Within DFT (r2SCAN), Cs2K2TeO5 (space group P42/mnm) (at 300 K) is found to have a 50% quantile of the κ$_{L}$-weighted phonon frequency distribution of 35 cm-1 and a 90% quantile of the κ$_{L}$-weighted phonon frequency distribution of 232 cm-1.
Holes in the valence band of trigonal V$_{2}$Tl$_{4}$O$_{7}$ (space group P$\bar{3}$m1, No. 164) was studied in r2SCAN with spin–orbit coupling, where its (PF/τ)_max (300 K, abs(S) ≥ 100 μV/K) equals 3.6 ×10¹⁰ W/(m K² s).
Within DFT (r2SCAN), CuPd3F9 (space group Cc) is found to have a stiffness matrix element C$_{11}$ of 58.0 GPa, a stiffness matrix element C$_{12}$ of 14.7 GPa, a stiffness matrix element C$_{13}$ of 19.2 GPa, a stiffness matrix element C$_{22}$ of 48.3 GPa, a stiffness matrix element C$_{23}$ of 14.3 GPa and a stiffness matrix element C$_{33}$ of 65.7 GPa.
Fe2O3 (space group P-1) was studied in r2SCAN+U, where its atomic volume equals 11.0 Å3/atom. In experiments on Fe2O3 (R-3c), the volume is 10.06 Å³/atom (diffraction).
Within Boltzmann equation in r2SCAN, Zn2SnSiAs4 (space group I-4) is found to have a relative coherence contribution to the lattice thermal conductivity at 300 K (BTE, r2SCAN) of 0.59 %, a r2SCAN Boltzmann-transport lattice thermal conductivity anisotropy (highest/lowest direction) at 300 K of 1.03, a minimum over directions of the lattice thermal conductivity κ$_{l}$ at 300 K from r2SCAN Boltzmann transport of 14.70 W/m-K, a mean relative phonon linewidth at 300 K (BTE, r2SCAN) of 0.63 % and a directionally averaged lattice thermal conductivity κ$_{L}$ at 300 K from the r2SCAN phonon BTE of 15.00 W/m-K.
FeIn2TeSe3 (space group P1) was studied in r2SCAN+rVV10, where its elastic shear modulus equals 16.3 GPa, its modulus of elasticity in tension equals 42.1 GPa, its ν equals 0.29, its theoretical density equals 5.39 g/cm³, its bulk modulus B equals 33.0 GPa and its universal anisotropy index A^U equals 1.6.
orthorhombic Al$_{5}$Zn$_{4}$Ag$_{2}$ (space group Pbam, No. 55) was studied in DFT (r2SCAN), where its C$_{abs}$/V of a small sphere in water (400–700 nm) equals 5.9 μm²/μm³ and its C$_{abs}$/V of a small sphere in water (700–1350 nm) equals 1.2 μm²/μm³.
Within r2SCAN+rVV10, Ge$_{13}$Sb$_{9}$Te$_{71}$Se$_{7}$ glass (remark: a learned potential made the glass; this method failed its lab check; its conductivities tend to be low) is found to have an Allen–Feldman thermal conductivity κ$_{AF}$ at T = 100 K of 0.125 W/m-K, an Allen–Feldman thermal conductivity κ$_{AF}$ at T = 150 K of 0.129 W/m-K, an Allen–Feldman thermal conductivity κ$_{AF}$ at T = 200 K of 0.130 W/m-K, an Allen–Feldman thermal conductivity κ$_{AF}$ at T = 250 K of 0.131 W/m-K, an Allen–Feldman thermal conductivity κ$_{AF}$ at T = 400 K of 0.132 W/m-K and an Allen–Feldman thermal conductivity κ$_{AF}$ at T = 500 K of 0.132 W/m-K.